Experiment gives AlN (F-43m) a band gap of 5.34 eV (zinc blende, indirect). AlN in F-43m was studied in DFT (PBEsol), where its theoretical VBM–CBM gap equals 3.18 eV. Sc8Bi3SbS4 in No. 42 was studied in PET-OMAD-S (machine-learned potential), where its volume per atom equals 21.6 Å³/atom. Zn2PN3 in Cmc21 was studied in r2SCAN meta-GGA, where its heat capacity per unit mass at 300 K equals 0.493 J/(g K). Within r2SCAN meta-GGA, Ba2ZrNbO6 in Fm-3m is found to have a room-temperature resistivity of 17.0 μΩ-cm. A vacancy on the aluminum sublattice (V_Al) in AgCdAlTe3 in No. 8 (in the growth environment that most promotes this defect) was studied in r2SCAN+rVV10 with HSE06 band edges (remark: further charges may be stable), where its defect formation energy at mid-gap equals 0.94 eV. Ga substituting for W in WRh3 in P63/mmc (16.7% Ga) was studied in r2SCAN meta-GGA, where its average DOS within approximately ±0.4 eV of the Fermi level equals 0.680 states/eV per atom. P4/nmm LaOCl(001) on a Pm-3m CsHgF3(100) substrate was studied in r2SCAN+rVV10, where its work of separation W_sep equals 0.468 J/m², its shortest interatomic distance across the interface equals 2.45 angstrom and its interface dipole potential equals 2.04 eV. Mg3Ni2Cu in No. 65 was studied in r2SCAN meta-GGA, where its ⟨q_Bader⟩(Mg) equals 1.56 e, its ⟨q_Bader⟩(Ni) equals -1.66 e and its ⟨q_Bader⟩(Cu) equals -1.36 e. ε-Fe5Al8 (temperature: 300 K) was studied in r2SCAN meta-GGA, where its frequency at 50% cumulative lattice thermal conductivity equals 73 cm-1 and its frequency at 90% cumulative lattice thermal conductivity equals 313 cm-1. Cmcm ScSi(010) on a F-43m CdTe(110) substrate was studied in r2SCAN+rVV10, where its shortest interatomic distance across the interface equals 2.86 angstrom and its interface dipole potential equals -2.05 eV. In experiments on ZrO2 (P21/c), the bulk modulus is 187 GPa (single crystal, average of single-crystal elastic constants from Brillouin scattering). polar orthorhombic zirconia was studied in r2SCAN meta-GGA, where its bulk elastic modulus equals 205 GPa. Within r2SCAN meta-GGA, Co3MnS4 in No. 215 is found to have a number of electrons in occupied 3d states per Co atom of 7.5, a Co 3d-band center vs. VBM (occupied states) of -2.50 eV, a number of electrons in occupied 3d states per Mn atom of 5.6, a Mn 3d-band center vs. VBM (occupied states) of -2.70 eV, a number of electrons in occupied 3p states per S atom of 4.8 and a S 3p-band center vs. VBM (occupied states) of -3.79 eV.